Calculated properties

tetragonal BIn2P3 [I-4m2] by PBE+D3 (remark: doubtful: the gap is so narrow that the bands may be inverted) -> hole mass (harmonic mean over directions) 0.145 m_e
tetragonal ordered ZnSe0.5Te0.5 [P-4m2], (001)-plane biaxial strain: -1.2% by PBE -> energy relative to the unstrained cell 1.675 meV/atom, mean in-plane stress, positive in tension -0.844 GPa
orthorhombic P2SSe2 [Cmc2_1] by vdW-DF3-opt2 -> calculated band gap of a free layer 2.27 eV
LaS [P63/mmc] by r2SCAN -> energy of formation -2.24 eV per atom [experiment: LaS (Fm-3m): formation enthalpy = -109 kcal/mol (298 K)]
hexagonal Ca3Cu8Sn4 [P6_3mc] by r2SCAN -> highest vibration at Γ, without the longitudinal shift 242 cm⁻¹, lowest optical vibration 62 cm⁻¹, frequency of Ca in step with its own copies 166 cm⁻¹
tetradymite-type Sb2SeTe2, uniaxial strain ε = +3% along [11-20] by LDA -> lowest optical phonon at the zone centre (negative if imaginary) 49.92 cm⁻¹
FeB-type SiTi [Pnma] by r2SCAN -> energy of formation -0.80 eV per atom [experiment: formation enthalpy = -39.2 kcal/mol (298 K)]
natalyite (NaO6Si2V), double counting: following, kelvin: 600 by PBEsol+DMFT at 600 K, paramagnetic -> gap of the paramagnet by DMFT 1.5 eV, paramagnet's largest lasting local moment along one axis by DMFT 2.0 μB, largest instantaneous local moment along one axis by DMFT 2.15 μB
Bi in Si(001) at +3% strain under Sb at Δμ = −0.2 eV by LDA -> surface energy 0.621 J/m², clearing potential -0.957 eV, mean surface stress 0.354 N/m, distance to a phase boundary 0.72 eV, segregation energy -1.19 eV
galena (PbS), at 4.5 GPa by r2SCAN -> volume 24.9 Å³ per atom [experiment: PbS (Fm-3m) at ambient pressure: volume = 25.98 Å³/atom (200 K, diffraction)]
Sr2Mg2Rh [P21/m] by a learned potential, which relaxed it where DFT didn't -> volume, as a learned potential alone relaxes it 30.95 Å³ per atom, formation energy, as a learned potential alone relaxes it -0.240 eV per atom, energy above rivals, as a learned potential alone relaxes it 6 meV per atom
tetragonal Cu2Ge2Y [I4/mmm] by r²SCAN+rVV10 -> volume 16.5 Å³ per atom
orthorhombic PdSSe [P2_12_12_1] by HSE06 -> calculated least direct gap 1.38 eV [experiment: PdSSe (alloy, Pbca): band gap = 0.65 eV]
shandite-type Ni3S2Sn2 [R-3m] by PBEsol -> lattice constant a 5.425 Å, lattice constant c 13.02 Å, density 7.168 g/cm³, mean distance to the nearest neighbour 2.315 Å, shortest distance from S to its first shell of neighbours 2.163 Å, longest distance from S to its first shell of neighbours 2.163 Å [experiment: a = 5.464, c = 13.196 Å (diffraction), density = 6.97 g/cm³ (rhombohedral, calculated from X-ray cell)]
Li2ZrN2 [P-3m1], +1.6% biaxial strain in the (0001) plane by r2SCAN -> hole mass (harmonic mean over directions) 0.515 m_e, energy relative to the unstrained cell 6.362 meV/atom, mean in-plane stress, positive in tension 6.377 GPa
orthorhombic H2ILiSe [Pmma] by derived from perturbation theory for the dielectric response (r²SCAN) -> birefringence within the layers 0.118
Nd3Gd(BO3)4 [Pm] by PBEsol, Reuss's bound at 300 K -> Reuss bulk modulus at 300 K by PBEsol 111.7 GPa
hexagonal C2V [P6/mmm], at the lattice parameters of VB2 by PBE -> density of states within about 0.2 eV of the Fermi level 0.708 states/eV per atom, mean Fermi velocity 5.215 10⁵ m/s, largest spin moment on one atom 0.000 μB
rocksaline MgN2W by r2SCAN -> net moment 0.00 μB per atom
LiLuF4 [I41/a] by r2SCAN -> density 6.24 g/cm³, energy above competing phases -23 meV/atom, cohesive energy 5.58 eV/atom [experiment: density = 6.15 g/cm³]
orthorhombic O4Rb2TiZn [C222_1] by r2SCAN -> density 4.11 g/cm³, energy above competing phases 12 meV/atom, cohesive energy 4.74 eV/atom
hexagonal AsBBa3O3 [P6_3/mmc], (10-13) surface by r²SCAN+rVV10 (remark: may be polar) -> surface energy 1.00 J/m²
Tl2Ca3(CN2)4 [P-3m1] by r²SCAN+rVV10 -> density 4.18 g/cm³, energy above competing phases 33 meV/atom, cohesive energy 5.46 eV/atom
hexagonal MoP, uniaxial strain ε = +1.6% along [0001] by LDA (VWN) -> density of states within about 0.2 eV of the Fermi level 0.376 states/eV per atom, mean Fermi velocity 6.401 10⁵ m/s, Drude plasma energy (mean over directions) 5.577 eV, Drude plasma energy (in the basal plane) 5.232 eV, Drude plasma energy (along c) 6.208 eV, resistivity times mean free path, ρλ (mean over directions) 11.07 10⁻¹⁶ Ω m²